We ran r2SCAN with HSE06 band edges on an oxygen self-interstitial in Fr3LuP2O8 (P-3m1, trigonal) and found that its ZPL position for hole capture by a center of charge -1 is 3.38 eV, its E_rel (h⁺ capture at q = -1) is 2.87 eV, its average phonon energy for hole capture in charge state -1 is 27 meV, its Huang–Rhys factor S (lower bound, hole capture, q = -1) is 106.5 and its classical barrier height Eb for nonradiative h⁺ capture at q = -1 is 0.02 eV.

We ran r2SCAN+rVV10 on C24H20BRb (I-42m, tetragonal) and found that its conduction-band effective mass is 3.10 m_e.

Experimentally, RbPO3 (P21/c) has a formation enthalpy of -1237 kJ/mol (298.15 K, National Bureau of Standards evaluation of decomposition pressures). We ran r2SCAN on RbPO3 (Cmcm, orthorhombic) and found that its E_f is -2.38 eV per atom.

We ran r2SCAN+rVV10 on CsTbS2 (R-3m) (at 600 K) and found that its κL along a is 2.0 W m⁻¹ K⁻¹, its phonon thermal conductivity along b is 2.0 W m⁻¹ K⁻¹ and its lattice part of the thermal conductivity along c is 1.4 W m⁻¹ K⁻¹.

When Nb2VCr2N5 (P1, triclinic) (chemically ordered, Cm) is calculated with HISS, the highest spin magnetic moment among all atomic sites is 2.616 μ_B.

We ran r2SCAN+rVV10 on Na2PtTe2 (Cmc21) and found that its conduction-band effective mass is 0.51 m_e.

We ran r2SCAN+rVV10 on C14H14Cu2I2N4 (C2/c, monoclinic) and found that its calculated minimum vertical gap between the valence and conduction bands is 1.17 eV and its calculated band gap including spin-orbit coupling is 1.16 eV.

When ordered Na1.5Li0.5ZrSe3 (C2/m, monoclinic) is calculated with r2SCAN, the mean atomic volume is 23.2 Å³ per atom.

We ran r2SCAN on Cu3AsSe4 (P-43m, cubic) (remark: without LO-TO splitting) and found that its maximum zone-center phonon frequency (no LO-TO splitting) is 217 cm^-1.

When delta-Pd2Al3 (P-3m1) (+2% uniaxial strain along [1-100]) is calculated with LDA, the density of states N(E) averaged over approximately EF ± 0.2 eV is 0.235 states/eV per atom.

We ran r2SCAN on Ta2Y2C3 (C2/m, monoclinic) and found that its density of states at the Fermi energy including spin-orbit interaction is 0.43 per eV per atom and its cohesive energy per atom with spin-orbit coupling (SOC) is 7.19 eV per atom.

When cadmium on the gallium site in GaNbZr (I4/mmm, tetragonal) (1 of 10 replaced) is calculated with r2SCAN, the substitutional energy is 1.96 eV.